According to DFT (r2SCAN), orthorhombic K3Y(BO3)2 (Pnnm) has a volume per atom of 14.7 Å3/atom. At the MACE-MPA-0 (machine-learned potential) level, tetragonal CaAuGa6 (P4/mmm) (-1.5% biaxial strain in the (001) plane) shows a volume per atom of 20.3 Å3/atom. According to DFT (LDA), cubic krypton (Im-3m) has a volume per atom of 38.5 Å3/atom. At the DFT (r2SCAN) level, orthorhombic SrYPd2Bi3 (Pmm2) shows a volume per atom of 27.2 Å3/atom. At the DFT (r2SCAN) level, hexagonal Sc3CoGa3Ge2 (P-62m) (-1.5% uniaxial strain along [1-100]) shows a volume per atom of 16.5 Å3/atom. According to r2SCAN+U, Sr6MgW4O18 (P1) has a volume per atom of 14.4 Å3/atom. According to r2SCAN+rVV10, monoclinic C4H3BrN2 (P21/c) has a volume per atom of 11.9 Å3/atom. Measurements on it find a volume of 12.61 Å³/atom (193 K, diffraction). At the DFT (PBEsol) level, orthorhombic Fe6GaAl5 (Cmmm) (no spin) shows a volume per atom of 11.5 Å3/atom. At the r2SCAN+rVV10 level, monoclinic Zn(NO3)2·2H2O (P21/c) shows a volume per atom of 9.2 Å3/atom. As measured, it has a volume of 9.81 Å³/atom (diffraction). According to DFT (r2SCAN), Mn17Si2C4 (P21/m) has a volume per atom of 11.3 Å3/atom. Experiment gives it a volume of 10.76 Å³/atom (293 K, diffraction). At the HSE06+D3(BJ) level, C12H12Br4CuN2 (P-1) (-0.8% biaxial strain in the (100) plane) shows a volume per atom of 12.0 Å3/atom. Measurements on unstrained C12H12Br4CuN2 (P-1) find a volume of 12.62 Å³/atom (120 K, diffraction). At the r2SCAN+rVV10 level, monoclinic Ba2AgGaN (P21/m) shows a volume per atom of 27.1 Å3/atom. At the DFT (r2SCAN) level, tetragonal La12Fe2In3 (I4/mmm) shows a volume per atom of 32.3 Å3/atom. According to DFT (r2SCAN), hexagonal PrNi5 (P6/mmm) has a volume per atom of 13.9 Å3/atom. As measured, PrNi5 (P6/mmm) has a volume of 14.12 Å³/atom (diffraction). According to DFT (PBEsol), trigonal BaRhSO6 (P312) has a volume per atom of 13.2 Å3/atom. At the DFT (r2SCAN) level, monoclinic Mg5CrSe6 (C2/m) shows a volume per atom of 20.3 Å3/atom. According to r2SCAN+rVV10, monoclinic TlSmSiSe4 (P21/m) has a volume per atom of 27.3 Å3/atom. At the HSEsol level, V3WC4 (P4/mmm) shows a volume per atom of 9.0 Å3/atom. According to DFT (r2SCAN), orthorhombic CdGaON (Pca21) has a volume per atom of 13.4 Å3/atom. At the hybrid DFT (HSE06) level, tetragonal TaNbO4 (I41/a) shows a volume per atom of 11.6 Å3/atom. According to DFT (r2SCAN), Sc3RuLiAg (I4/mmm) has a volume per atom of 18.8 Å3/atom. At the r2SCAN+rVV10 level, orthorhombic RbAuPo (Pmma) shows a volume per atom of 37.0 Å3/atom. According to MACE-MPA-0 (machine-learned potential), monoclinic Al3BNP3 (Cm) has a volume per atom of 15.8 Å3/atom. According to DFT (r2SCAN), La12Co6Ag (Im-3) has a volume per atom of 27.6 Å3/atom. According to r2SCAN+rVV10, monoclinic Sn6Te3Se2S (C2/m) has a volume per atom of 28.7 Å3/atom. At the r2SCAN+rVV10 level, orthorhombic SnWSe5 (Pca21) shows a volume per atom of 27.9 Å3/atom. According to GFN1-xTB (tight binding), cubic germanium (Im-3m) has a volume per atom of 18.4 Å3/atom. In the lab, Ge (Fd-3m) shows a volume of 22.63 Å³/atom (diffraction). At the DFT (r2SCAN) level, hexagonal CaRh3GaGe (P-6m2) shows a volume per atom of 17.1 Å3/atom. According to PET-OMat-S (machine-learned potential), triclinic SrCaIrAuIn4 (P1) has a volume per atom of 24.6 Å3/atom. At the DFT (r2SCAN) level, monoclinic Cs3SrPu2O9 (Cm) shows a volume per atom of 17.9 Å3/atom. At the DFT (PBEsol) level, tetragonal Ti2Mn2Pt2AlGe (P-4m2) shows a volume per atom of 13.5 Å3/atom. According to DFT (r2SCAN), tetragonal Ba2RhN2 (I4/mmm) has a volume per atom of 22.4 Å3/atom.